NdTl (Pm-3m) by r2SCAN meta-GGA => real permittivity ε′ at 633 nm -5.5, ε_2 at 633 nm 25
baddeleyite (ZrO₂), Y replacing Zr paired with Ga replacing Zr by r2SCAN meta-GGA (remark: the host may rearrange around Ga_Zr–Y_Zr(0)) => (0/−2) transition level above the valence band 0.64 eV
Cs₂RbCd₂F₇ (I4/mmm) by r2SCAN meta-GGA => ab-plane effective electron mass 0.48 m_e, electron mass parallel to the c-axis 0.57 m_e
WMoSe₂Te₂ (P-3m1), vanadium replacing W, 1-in-6 replacement by rVV10 (remark: doubtful) => M_tot per cell 0.225 μB, maximum local spin moment 0.128 μB
Ca₂Sc₄P₃O₂ (I4/mmm) by r2SCAN meta-GGA => real permittivity ε′ at 633 nm 1.8, ε_2 at 633 nm 4.1
Ca2Pt3NiSi4 (P-4m2), neutral Si vacancy (site 3 of 3), 30-atom cell by HSE06 hybrid DFT => density of states N(E) averaged over approximately E_F ± 0.4 eV 0.338 states/eV per atom
Rb₃Zn₂CoF₉ (P-3m1) by r2SCAN+U shifted to the HSE06 gap => long-wavelength limit of the optical refractive index n_∞ 1.53, high-frequency dielectric constant 2.34, n(589 nm) 1.54, optical anisotropy Δn in the long-wavelength limit 0.001, birefringence at a wavelength of 589 nm 0.001, Abbe number V_d 83
Li2LaBiSe4 (P2/m) by r2SCAN+rVV10 => electron band mass 0.37 m_e
Ti₅In₂ (C2/m), ε_[001] = -1%, uniaxial by DFT (PBEsol) => density of states N(E) averaged over approximately E_F ± 0.2 eV 1.049 states/eV per atom, strain energy 0.742 meV per atom, uniaxial stress (+ tensile, − compressive) -1.022 GPa
Y₅Sc₃As₈ (R-3m) by HSE06 hybrid DFT => computed energy band gap 0.00 eV
hexagonal La₂O₃ (P-3m1), Se replacing O (4-fold site), 1-in-27 replacement by DFT (PBEsol) => energy of substitution 4.91 eV
wolframite-type MgWO₄ (P2/c) by HSE06+BSE => E_B of the lowest-lying direct exciton 1.067 eV, first bright exciton energy E_X 4.034 eV, refractive index at 589 nm including excitonic effects 2.194 [experiment: refractive index = 2.016 (at 1064 nm, middle principal value, prisms)]